Simulation summary

tetragonal AlFe2Zn (100) (I-4m2), 3.6 Å film
functional: PBEsol+DMFT
electronic heat capacity coefficient γ: 84.76 mJ/(mol K²)

rhombohedral Bi4Se3 (R-3m)
functional: PBEsol
lowest optical phonon at the zone centre (negative if imaginary): 27.66 cm⁻¹
mean linear thermal expansion coefficient at 300 K: 13.85 10⁻⁶/K
mean Grüneisen parameter at 300 K: 1.254
heat capacity at constant pressure at 300 K: 174.16 J/(mol K)
entropy at 298.15 K: 343.42 J/(mol K)
observed: standard entropy 391 J/(mol K) (powder, 298 K, EMF of concentration cells)

β-AlF3
functional: r²SCAN
vibrational entropy (50 K): 2.4 J/(mol K)
vibrational entropy (100 K): 12.4 J/(mol K)
vibrational entropy (200 K): 40.0 J/(mol K)
vibrational entropy (298 K): 66.0 J/(mol K)
vibrational entropy (600 K): 124.8 J/(mol K)
vibrational entropy (1000 K): 173.2 J/(mol K)
observed: AlF3 (hexagonal, R-3c): standard entropy 66.4 J/(mol K) (298 K)

Sr5Ge3 (I4/mcm)
functional: r²SCAN
energy above hull: 7 meV/atom
cohesive energy: 3.24 eV/atom
states at Fermi level: 0.25 per eV per atom
unenhanced Sommerfeld coefficient: 4.72 mJ/(mol K²)
density: 4.14 g/cm³

AgPd3S4 (P42/m)
functional: r2SCAN, harmonic, at constant volume
harmonic heat capacity at 298 K by r2SCAN: 179.2 J/(mol K)

FeZn6 (Fm-3m)
functional: PBEsol+DMFT
electronic heat capacity coefficient γ: 13.776 mJ/(mol K²)

orthorhombic Pd5Sn3Sr2 (Ibam)
functional: r²SCAN
energy above hull: 28 meV/atom
cohesive energy: 4.08 eV/atom
states at Fermi level: 0.39 per eV per atom
unenhanced Sommerfeld coefficient: 9.3 mJ/(mol K²)
density: 7.90 g/cm³
formation energy with spin-orbit coupling: -0.690 eV/atom

Sc5Ru4Rh (P4/mmm)
functional: r²SCAN
energy above hull: 3 meV/atom
cohesive energy: 5.75 eV/atom
states at Fermi level: 0.59 per eV per atom
unenhanced Sommerfeld coefficient: 14.0 mJ/(mol K²)
density: 7.45 g/cm³

Ti8AuSn2 (C2/m)
functional: r²SCAN
energy above hull: 66 meV/atom
cohesive energy: 4.61 eV/atom
states at Fermi level: 0.70 per eV per atom
unenhanced Sommerfeld coefficient: 18.0 mJ/(mol K²)
density: 6.88 g/cm³
formation energy with spin-orbit coupling: -0.312 eV/atom

orthorhombic LaO9Ta3 (Pnma)
functional: r²SCAN
isochoric heat capacity (50 K): 40 J/(mol K)
isochoric heat capacity (100 K): 104 J/(mol K)
isochoric heat capacity (200 K): 196 J/(mol K)
isochoric heat capacity (298 K): 246 J/(mol K)
isochoric heat capacity (600 K): 299 J/(mol K)
isochoric heat capacity (1000 K): 315 J/(mol K)

tetragonal In11La3Pd (P4/mmm)
functional: r²SCAN
energy above hull: 1 meV/atom
cohesive energy: 3.40 eV/atom
states at Fermi level: 0.44 per eV per atom
unenhanced Sommerfeld coefficient: 15.6 mJ/(mol K²)
density: 7.62 g/cm³

monoclinic Ag5Au5Mg2 (C2/m)
functional: r²SCAN
energy above hull: 46 meV/atom
cohesive energy: 3.12 eV/atom
states at Fermi level: 0.25 per eV per atom
unenhanced Sommerfeld coefficient: 7.2 mJ/(mol K²)
density: 12.49 g/cm³
formation energy with spin-orbit coupling: -0.216 eV/atom